1. HfYB4 [P6/mmm], periodic 1/1 multilayer: HSE calculated band gap 0.00 eV
2. cubic HfSrO3 [Pm-3m]: HSE calculated band gap 5.36 eV; vs experimental value: band gap 6.1 eV (cubic perovskite)
3. V4SrO8 [C2/m]: HSE calculated band gap 1.75 eV
4. Ni4Ir [I4/m]: HSE calculated band gap 0.00 eV
5. Pt5V [Cmmm]: r²SCAN calculated band gap 0.00 eV
6. KMg4PAs2 [P4/mmm]: HSE calculated band gap 1.79 eV
7. Al2Mn3Si3O12 garnet: optB86b-vdW calculated band gap 2.47 eV
8. beta-B2O3 [Cmc2_1]: HSE calculated band gap 10.59 eV; vs experimental value: B2O3 (α, hexagonal, P3121): band gap 9.0 eV
9. KNbO8P2 [P2_1/c]: HSE calculated band gap 5.19 eV
10. UBaO3 [Imma]: HSE calculated band gap 2.69 eV
11. GaCsSe2 [C2/c]: HSE calculated band gap 3.51 eV
12. ordered Ba0.5Ca0.5TiO3 [Pmm2]: PBE0+SOC calculated band gap 4.53 eV
13. VAgI4 [C2]: LDA calculated band gap 0.43 eV
14. Bi2Te2O7 [C2/m]: GW (G0W0 from r²SCAN) calculated band gap 4.14 eV
15. LiK2GeBr5 [Cmc2_1]: HSE calculated band gap 3.21 eV
16. Mg4LiS4Cl [I4/mmm]: HSE calculated band gap 4.06 eV
17. HfI2 [P6_3/mmc]: HSE06+D3 calculated band gap 0.89 eV
18. 2H-SnS2 [P-3m1]: B3LYP (remark: it relaxed far from the starting structure) calculated band gap 2.77 eV; vs experimental value: band gap 2.3 eV (hexagonal)
19. UPb2TeO8 [P2_1/c]: HSE calculated band gap 3.49 eV
20. P2S3 [Pmn2_1]: r²SCAN0 calculated band gap 4.04 eV
21. ordered Mg0.5Zn0.5Ga2Te4 [P-4]: HSE calculated band gap 1.98 eV
22. Bi4Ba3 [Fdd2]: HSE calculated band gap 0.48 eV
23. Nb12Ga3SbO36 [Cm], start: r²SCAN: GW (G0W0 from r²SCAN) calculated band gap 3.57 eV
24. C20H22AuF6N2O6Sb [P-1]: HSE calculated band gap 3.87 eV
25. LiNbO3-type TiZnO3: mTASK calculated band gap 3.90 eV; vs experimental value: TiZnO3 (R-3): band gap 3.1 eV
26. Zn5CdSnO8 [Immm]: rSCAN calculated band gap 1.08 eV
27. InAg2Cl5 [Cm]: HSE calculated band gap 2.87 eV
28. WSSe [Pnnm]: GFN1-xTB (tight binding) calculated band gap 2.04 eV; vs experimental value: WSSe (P3m1): optical gap 1.89 eV (film, 1 layer, 4 K, reflectance contrast and photoluminescence)
29. orthorhombic SiP2 [Pbam]: GW (G0W0 from r²SCAN) calculated band gap 2.10 eV; vs experimental value: optical gap 1.89 eV (300 K, optical absorption)
30. MoBi8Y7Ca8Se32 [C2/m]: HSEsol calculated band gap 1.47 eV
31. ZrGeO4 [Cmmm], biaxial ε∥ = -1.5%, (001) plane: r²SCAN calculated band gap 2.05 eV
32. Pu3UTl4S8 [R-3m]: HSE calculated band gap 0.98 eV